DFT results

Within r2SCAN+rVV10, YAgZn2Te4 in P3m1 is found to have a ΔH_f of -0.8 eV per atom. SrNi2As2 in P4/nmm was studied in WC (remark: doubtful: it includes the strain energy of another functional's geometry), where its ΔH_f equals -0.7 eV per atom. Within r2SCAN+rVV10, NaHgCl in P4/nmm is found to have a calculated density of 5.86 g cm⁻³, an energy above the convex hull of competing phases of 149 meV per atom, a cohesive energy per atom of 2.34 eV per atom and a total DOS at the Fermi energy of 0.11 per eV per atom. Within r²SCAN, Lu2Zr3O9 in P1 is found to have a clamped-ion dielectric permittivity ε(∞) of 4.54, a frequency of the lowest Γ-point optical mode of 75 1/cm and a maximum phonon frequency ω_max at Γ (with NAC) of 713 1/cm. α-Ga4GeO8 was studied in r²SCAN, where its mean atomic volume equals 11 A^3/atom. When it is measured, the volume is 10.84 Å³/atom (diffraction). A sheet of SnO2 in P63mc (3 layers) was studied in rev-vdW-DF2, where its cleavage energy equals 0.3 J m⁻². MnBrF in Pmn21 was studied in r2SCAN+U+rVV10, where its calculated density equals 4.66 g cm⁻³. Within r²SCAN, MgAl2S4 in I-4 is found to have a net magnetization of 0.0 μB per atom.